{"compound": "AgAlS2", "space_group": "P3m1, no. 156", "system": "[0001], [11-20] shear strain component = +1.12%", "lab value": "unstrained AgAlS2 (I-42d): band gap 3.13 eV (single crystal, room-temperature gap)", "method": "HSE06 hybrid DFT", "theoretical E_gap [eV]": 2.9}
{"compound": "Lu8Y7VO24", "space_group": "P-3m1", "method": "r²SCAN0", "theoretical E_gap [eV]": 4.7}
{"compound": "CuSe4S2Br2", "space_group": "P-1, no. 2", "method": "HSE06 hybrid DFT", "theoretical E_gap [eV]": 1.3}
{"compound": "VRuPdSi3", "space_group": "Pmm2, no. 25", "system": "cell parameters taken from VRuCoSi3", "method": "rev-vdW-DF2", "theoretical E_gap [eV]": 0.0}
{"compound": "WPd14Cu", "space_group": "P4/mmm", "method": "r2SCAN meta-GGA", "theoretical E_gap [eV]": 0.0}
{"compound": "SrPd9Al2", "space_group": "I41/amd", "method": "r2SCAN meta-GGA", "theoretical E_gap [eV]": 0.0}
{"compound": "CaCu2GaF8", "space_group": "C2/m", "method": "HSE06 hybrid DFT", "theoretical E_gap [eV]": 0.2}
{"compound": "Sr2SnSe5", "space_group": "P21212, no. 18", "method": "HSE06 hybrid DFT", "theoretical E_gap [eV]": 1.8}
{"compound": "La5Mg4Ga4", "space_group": "I4/m", "method": "r2SCAN meta-GGA", "theoretical E_gap [eV]": 0.0}
{"compound": "In3GaTe4I4", "space_group": "P1", "method": "r²SCAN+D3(BJ)", "theoretical E_gap [eV]": 1.4}
{"compound": "MgCdIr2Rh2Al2", "space_group": "P-4m2", "method": "DFT-LDA", "theoretical E_gap [eV]": 0.0}
{"compound": "Bi3InS6", "space_group": "R3m, no. 160", "system": "start: r²SCAN", "method": "GW (G0W0 from r²SCAN)", "theoretical E_gap [eV]": 1.5}
{"compound": "LaRuSiO5", "space_group": "P-1, no. 2", "method": "HSE06 hybrid DFT", "theoretical E_gap [eV]": 1.3}
{"compound": "SrCaI4", "space_group": "P2/m, no. 10", "method": "HSE06+D3", "theoretical E_gap [eV]": 4.7}
{"compound": "K2Li3Br5", "space_group": "C2/m, no. 12", "system": "(010) face, slab thickness = 6.3 Å", "method": "HSE06 hybrid DFT", "theoretical E_gap [eV]": 4.9}
{"compound": "chalcopyrite MgSiP2", "system": "[100], [001] shear strain component = +1.5%", "lab value": "unstrained MgSiP2 (chalcopyrite, I-42d): band gap 2.03 eV (298 K, pseudodirect, E perpendicular to c, photoconductivity)", "method": "r²SCAN+D4", "theoretical E_gap [eV]": 1.6}
{"compound": "InAl3P2Sb2", "space_group": "Cmm2, no. 35", "method": "B3PW91", "theoretical E_gap [eV]": 1.5}
{"compound": "chalcopyrite CuAlTe2", "lab value": "band gap 2.06 eV", "method": "r²SCANh", "theoretical E_gap [eV]": 2.3}
{"compound": "Zr3Br4Cl2", "space_group": "P3m1, no. 156", "method": "HSE06 hybrid DFT", "theoretical E_gap [eV]": 1.0}
{"compound": "Sc2FeAg", "space_group": "P4/mmm, no. 123", "system": "(110) face, slab thickness = 6.6 Å", "method": "DFT-LDA", "remark": "doubtful", "theoretical E_gap [eV]": 0.0}
{"compound": "CaYPt2", "space_group": "P4/mmm, no. 123", "system": "uniaxially strained by -0.75% along [001]", "method": "r2SCAN meta-GGA", "theoretical E_gap [eV]": 0.0}
{"compound": "AgF", "system": "atomically thin sheet, -2% equibiaxial in-plane strain", "method": "AM05", "theoretical E_gap [eV]": 0.0}
{"compound": "Pt8PdCu2", "space_group": "C2/m, no. 12", "system": "(100) face, slab thickness = 13.4 Å", "method": "HSE06 hybrid DFT", "theoretical E_gap [eV]": 0.0}
{"compound": "Pd13B2", "space_group": "P-1, no. 2", "method": "r2SCAN meta-GGA", "theoretical E_gap [eV]": 0.0}